Calculated properties

In the lab, SnMnPd2 (Fm-3m) shows an ordered moment of 4.23 μB (for Mn, magnetic and neutron diffraction study). At the HSEsol level, full-Heusler SnMnPd2 shows a Mn spin moment of 4.37 μ_B.

Measurements on MnKF3 (Pm-3m) find an ordered moment of 5.1 μB (perovskite, for Mn, neutron diffraction). At the MS2 level, cubic perovskite MnKF3 (Pm-3m) shows a Mn spin moment of 4.16 μ_B.

In experiments on MnSi (P213), the ordered moment is 0.4 μB (cubic B20, for Mn, helimagnetic ordered state). At the AM05 level, B20 MnSi shows a Mn spin moment of 0.85 μ_B.

Experiment gives MnTiO3 (R-3) an ordered moment of 4.55 μB (I, for Mn, neutron diffraction). According to B3LYP, pyrophanite (MnTiO3) (R-3) has a Mn spin moment of 4.16 μ_B.